Simulation summary

Q: What does a hybrid's calculation of manganese's light (HSE06 ΔSCF on r2SCAN+U's structure, scaled to measurement) give for Ca3Zn3Te2O12 [Ia-3d]?
A: The Mn²⁺ photoluminescence (PL) energy is 2.216 eV.

Q: What does a hybrid's calculation of manganese's light (HSE06 ΔSCF on r2SCAN+U's structure, scaled to measurement) give for Sr2Ca4OF10 [R-3m] (ion: Mn2+)?
A: The Mn²⁺ photoluminescence (PL) energy is 2.45 eV.

Q: What does a hybrid's calculation of manganese's light (HSE06 ΔSCF on r2SCAN+U's structure, scaled to measurement) give for ordered Mg0.75Zn0.25O [Pmn21]?
A: The Mn²⁺ photoluminescence (PL) energy is 2.32 eV.